1. In₂Sr₃P₄ (Pnnm, No. 58), La_{Sr}, site 2a at 0 0 0: HSE06 donor level (+1/0) above Ev 1.32 eV, donor level (+1/0) below Ec 0.01 eV
2. Co₂AgKCl₆ (C2/c, No. 15): r2SCAN+U+rVV10 antiferromagnetic ordering temperature 15 K, magnetic transition temperature (MFA) 48 K, Weiss constant θ -52 K, magnon band width 8.5 meV, highest magnon speed 4.4 km/s, slowest magnon speed 0.87 km/s
3. La2CF2 (P-3m1): PBEsol+SOC orientationally averaged effective hole mass (harmonic average) 2.201 m₀
4. Mo₇Si₃ (P1̄, No. 2): r2SCAN crystallographic density Dx 8.65 g/cm^3, energy relative to competing phases 90 meV/atom, cohesive energy (E_coh) 5.61 eV atom⁻¹, electronic density of states at the Fermi level N(EF) 0.48 per eV per atom
5. RhSF (P3m1, No. 156), Br_{S}: r2SCAN+rVV10 with HSE06 band edges full width at half maximum of the emission band at room temperature for hole capture at charge 0 0.37 eV
6. Ir₃Ge₇ (Im3̄m, No. 229): r2SCAN+SOC (remark: The undoped crystal's own electrons and holes change the coefficient by 10 μV/K or more up to 10²¹ per cm³ at 300 K, up to 10²¹ at 600 K and up to 10²¹ at 900 K, and the second set's often at heavier doping and lower temperature too. Those values hang on the overlap, and on giving electrons and holes the same relaxation time. HSE06 gives these bands no gap) undoped electrical conductivity over relaxation time at room temperature 46 ×10¹⁸ per Ω m s, undoped electrical conductivity over relaxation time at 600 K 46 ×10¹⁸ per Ω m s, undoped electrical conductivity over relaxation time at 900 K 49 ×10¹⁸ per Ω m s
7. GaAuZr (P6₃mc, No. 186), (112̄0) facet, 4.4 Å film: r2SCAN+SOC (remark: doubtful: it includes the strain energy of another functional's geometry) surface energy γ 1.64 J/m²
8. Bi₄STe₅ (P1, No. 1), Se_{Te} (site 5 of 5), 1 in 15: r2SCAN+D3(BJ)-ATM substitution energy E_sub -0.21 eV
9. Ni₅SiP (P4/mmm, No. 123): PBEsol lowest optical-branch frequency at the BZ center (negative for an imaginary mode) 151.3 cm^-1
10. PtPdBaAs₂ (I4/mmm, No. 139): HSE06 calculated band-gap energy 0.00 eV
11. Na₄AsO₅H (Pnma, No. 62): r2SCAN hull distance 0.0 meV/atom, cohesive energy (E_coh) 3.91 eV atom⁻¹, crystallographic density Dx 3.05 g/cm^3
12. Pb₂SnO₄ (P1, No. 1), +3% biaxial strain in the (001) plane: LDA E(ε) − E(0) 10.65 meV/atom, average in-plane stress (σxx + σyy)/2 (tensile > 0) 3.367 GPa
13. Fr2LiMnO4 (Cmc21): HSE06 calculated band-gap energy 3.61 eV
14. InAgTeS (Cc, No. 9), Ag_{In}, in the growth that favours it most: r2SCAN+rVV10 with HSE06 band edges (remark: further charges may be stable) formation energy (charge -1, Fermi level at VBM) 1.70 eV, formation energy (charge -2, Fermi level at VBM) 2.62 eV
15. TiLuO₃I (C2/m, No. 12): r2SCAN+rVV10 shifted to the HSE06 gap long-wavelength index of refraction 2.10, high-frequency relative permittivity 4.41, n at 589 nm 2.17, double refraction at long wavelengths 0.101, 589 nm birefringence 0.113, constringence 22
16. C₄H₃KN₂O₄ (C2/c, No. 15): r2SCAN+rVV10 Pugh's ductility index (B/G) 2.72, longitudinal sound velocity 3.65 km/s, vt 1.81 km/s, average speed of sound 2.03 km/s, θ_Debye 271 K, κph,min 0.81 W/m·K
17. In₄NiCa (Cmcm, No. 63): r2SCAN volume 22.4 A^3/atom; vs experiment: volume 22.13 Å³/atom (diffraction)
18. K₂OsN₃O₅Cl₃ (P2₁/m, No. 11): HSE06 calculated band-gap energy 3.68 eV
19. Tb5S7 (C2/m): r2SCAN Tb 5d projected DOS at the Fermi level (states/eV per Tb atom) 0.22, S 3p projected DOS at the Fermi level (states/eV per S atom) 0.021
20. Ga₂Y₄Ge₅ (P2/m, No. 10): r2SCAN Y 4d electron count per atom (filled states) 2.1, centre of gravity of the occupied Y 4d states with respect to the Fermi energy -2.45 eV, Ga 4s electron count per atom (filled states) 1.0, centre of gravity of the occupied Ga 4s states with respect to the Fermi energy -7.49 eV, Ga 4p electron count per atom (filled states) 2.3, centre of gravity of the occupied Ga 4p states with respect to the Fermi energy -3.41 eV
21. cubic CdF₂(110) covered by cubic ZrMo₂(110): r2SCAN+rVV10 with HSE06 band edges (remark: this method failed a lab check: a barrier's change between two metals on one substrate) Schottky barrier height for electrons 0.0607 eV, Schottky barrier height for holes 5.16 eV
22. SiC, Cu migration by the interstitial mechanism, 3C, charge +1: HSE06 (remark: this method missed its lab check) migration energy for three-dimensional diffusion 1.69 eV
23. tin tungstate (P2₁/c, No. 14), conduction-band electrons: r2SCAN+SOC highest power factor normalised by the relaxation time at room temperature 7.8 ×10¹⁰ W/(m K² s), highest power factor normalised by the relaxation time at 600 K 12 ×10¹⁰ W/(m K² s), highest power factor normalised by the relaxation time at 900 K 15 ×10¹⁰ W/(m K² s)
24. Pd₃NiMg₄ (R3̄m, No. 166): r2SCAN real part of the dielectric function at 633 nm -11, imaginary relative permittivity (2nk) at 633 nm 12
25. Al₃Mg₄ (P6₃/m, No. 176): r2SCAN L* 95, color coordinate a* 0.00, b* value 0.00, C* (CIELAB color) 0.00
26. non-crystalline ZrO₂, Fe_{Zr}: HSE06 (remark: this method missed its lab check; a learned potential made the glass) standard deviation over sites of the vertical charge transition level above the VBM, charge 0 to -1 0.27 eV, standard deviation over sites of the vertical charge transition level above the VBM, charge -1 to 0 0.17 eV, standard deviation over sites of the vertical charge transition level above the VBM, charge -1 to -2 0.21 eV, standard deviation over sites of the vertical charge transition level above the VBM, charge -2 to -1 0.33 eV
27. IrRhSr₂ (Cm, No. 8): r2SCAN+rVV10 average Sr Bader charge 1.02 e, average Rh Bader charge -0.84 e, average Ir Bader charge -1.19 e
28. MgZnLa2Ge2 (Immm): HSE06 Debye temperature derived from elastic moduli 301.9 K
29. SnPt₂S₆ (C2/m, No. 12), at 600 K: r2SCAN+rVV10 lattice thermal conductivity 15 W/m·K, κ_lat without phonon-isotope scattering 16 W/m·K, lattice thermal conductivity of a polycrystal with 100 nm grains 8.8 W/m·K, lattice thermal diffusivity αL 8.0 mm²/s, isochoric volumetric heat capacity 1.94 MJ/(m³ K), specific-heat-weighted anharmonic phonon linewidth in percent of frequency 1.3
30. Pd₉Nb₂Hf (I4/mmm, No. 139): r2SCAN principal component of the electric field gradient at the hafnium site -9.76 ×10²¹ V/m², quadrupole asymmetry parameter for hafnium 0.00, Hf quadrupolar coupling magnitude 796 MHz, max. NQR freq. (Hf) 170 MHz, principal component of the electric field gradient at the niobium site -3.56 ×10²¹ V/m², quadrupole asymmetry parameter for niobium 0.00
31. CaEuO₂H₂I₂ (Cm, No. 8): r2SCAN net magnetization 0.88 μB per atom
32. Au₂Pd₄Ti (C2/m, No. 12): r2SCAN interband imaginary permittivity ε″ at 0.5 eV 66, interband imaginary permittivity ε″ at 0.75 eV 48, interband imaginary permittivity ε″ at 1 eV 40, interband imaginary permittivity ε″ at 1.25 eV 35, interband imaginary permittivity ε″ at 1.5 eV 37, interband imaginary permittivity ε″ at 2 eV 44